Q: What does r²SCAN+rVV10 give for Rb6SrBr8 (R-3)?
A: The average Rb Bader charge is 0.84 e, the average Sr Bader charge is 1.57 e and the average Br Bader charge is -0.83 e.

Task: estimate the r2SCAN meta-GGA result for the neutral point defect v_Ti in Ti2InN MAX phase (titanium chemical potential at its upper limit).
Answer: unrelaxed defect formation energy 3.02 eV and total moment difference (final − initial) 0.0 μ_B

Q: What does r2SCAN meta-GGA give for Mg3PtAg2 (P-3m1)?
A: The electronic density of states at the Fermi level N(EF) is 0.30 per eV per atom.

Task: estimate the HSE06 hybrid DFT result for dolomite-type CdMgC2O6 (R-3).
Answer: formation energy per atom -1.8 eV/atom

Task: estimate the DFT-LDA result for Hf2Nb5 (R-3m).
Answer: density of states N(E) averaged over approximately EF ± 0.2 eV 1.563 states/eV per atom

Task: estimate the r²SCAN+rVV10 result for SrLaAuSe3 (Cmcm) (remark: without LO-TO splitting).
Answer: ω_max(Γ) 179 cm⁻¹

Task: estimate the r²SCAN+rVV10 with HSE06 band edges result for Ta2Se/SnS2 monolayer (remark: this method failed a lab check: a barrier's change between two contacts, against spectra).
Answer: n-type Schottky barrier height 0.209 eV and p-type Schottky barrier height 2.255 eV

Q: What does MACE-MPA-0 (machine-learned potential) give for B3 ZnO (ε_biax = -0.8% in the (110) plane)?
A: The cell volume per atom is 12 Å³ per atom.
Measurements on unstrained ZnO (P63mc) find a volume of 11.90 Å³/atom (293 K, diffraction).